Simulation summary

When electrons in C4H7ClN2Na2O4S in Imma is calculated with HSE06 + SOC, the highest power factor normalised by the relaxation time at 300 K is 7.2 ×10¹⁰ W/(m K² s), the highest power factor normalised by the relaxation time at 600 K is 13 ×10¹⁰ W/(m K² s) and the highest power factor normalised by the relaxation time at 900 K is 15 ×10¹⁰ W/(m K² s).
When WTi4 in C2/m is calculated with PBEsol (remark: without LO-TO splitting), the top zone-centre optical mode is 229 cm⁻¹.
In the lab, Pt3Sn (Pm-3m) shows a formation enthalpy of -200 kJ/mol (at 298 K, by direct calorimetry). When Pt3Sn in Pmmn is calculated with PBEsol, the heat of formation is -0.30 eV per atom.
We ran r2SCAN on orthorhombic CaCuGa4 in Cmcm and found that its B0 is 69 GPa.
When orthorhombic Na5V3F14 in Cccm is calculated with r2SCAN+U, the distance between the nearest vanadium and fluorine atoms is 1.91 Å and the distance between the nearest sodium and fluorine atoms is 2.24 Å.
When trigonal TaCrSi3C5 in P3m1 is calculated with PBEsol, the atomic volume is 11.1 Å³/atom.
When tetragonal Al5SbAs4 in I-4 is calculated with HSE06, the theoretical energy gap is 1.96 eV.
When rhombohedral Pb4CdS5 in R-3m is calculated with HSE06, the theoretical direct band gap is 0.974 eV.